* VNiGe (space group P-6m2): r2SCAN meta-GGA density of states within about 0.2 eV of the Fermi energy 0.999 states/eV per atom, Fermi velocity averaged over the Fermi surface 1.907 10⁵ m/s, total-energy difference E − E_Pnma 94.60 meV per atom
* 8H-SiC, -2.4% biaxial strain in the (11-20) plane, other dimensions held: DFT-LDA hole effective mass (harmonic mean over directions) 0.615 m₀, E_strained − E_unstrained 22.75 meV per atom, half-trace of the in-plane stress tensor (compression negative) -15.54 GPa [lab value: unstrained SiC (alpha, wurtzite, P63mc): hole mass 1 m_e (300 K)]
* tetragonal AgPt3La2As4 (space group P-4m2): r2SCAN meta-GGA interband ε2 at 0.5 eV 41, interband ε2 at 0.75 eV 35, interband ε2 at 1 eV 30, interband ε2 at 1.25 eV 21, interband ε2 at 1.5 eV 17, interband ε2 at 2 eV 14
* Na2Ti2Sb2O (space group I4/mmm), 121Sb Mössbauer spectrum: r2SCAN meta-GGA EFG asymmetry parameter η at the Sb site 0.02
* hexagonal PuCsCO5 (space group P6_3/mmc): MACE-MPA-0 (machine-learned potential) heat of formation -2.47 eV per atom
* orthorhombic Cu3PSe2S2 (space group Pmn2_1): r²SCAN + SOC (remark: The undoped crystal's own electrons and holes change the coefficient by 10 μV/K or more up to 10¹⁹ per cm³ at 900 K, and the second set's often at heavier doping and lower temperature too. Those values hang on the gap, and on giving electrons and holes the same relaxation time. r2SCAN usually makes a gap too narrow. HSE06 gives these bands a gap of 1.56 eV) σ/τ (undoped, 600 K) 0.0024 ×10¹⁸ per Ω m s, σ/τ (undoped, 900 K) 0.069 ×10¹⁸ per Ω m s
* hexagonal Pd3V (space group P6_3/mmc): r2SCAN meta-GGA compression modulus 186 GPa [lab value: Pd3V (I4/mmm): bulk modulus 180.3 GPa (ultrasonic sound velocities at 10 MHz)]
* trigonal ordered W1.5Mo0.5SiC3 (space group P3m1): DFT (PBEsol) softest optical mode frequency at q = 0 (negative if unstable) 24.88 cm^-1
* tetragonal Ga4AuIr3Sr2 (space group P-4m2): r2SCAN meta-GGA N(EF) with SOC 0.45 per eV per atom
* monoclinic TmLa2Tl3S6 (space group C2/m): r²SCAN+rVV10 shortest Tm–S bond length 2.72 Å, shortest La–S bond length 2.88 Å, shortest Tl–S bond length 3.19 Å
* tetragonal CuNi14Ta (space group P4/mmm): r2SCAN meta-GGA resistivity × MFP, worst axis 13.6 ×10⁻¹⁶ Ω m², spin polarization of the current 39 %
* Cs2LiNd(BO3)2 (space group Pbcm): r2SCAN meta-GGA Froehlich coupling parameter of the electron polaron 5.64, dimensionless Fröhlich hole–phonon coupling constant 10.6, effective LO phonon energy ħω_LO 40 meV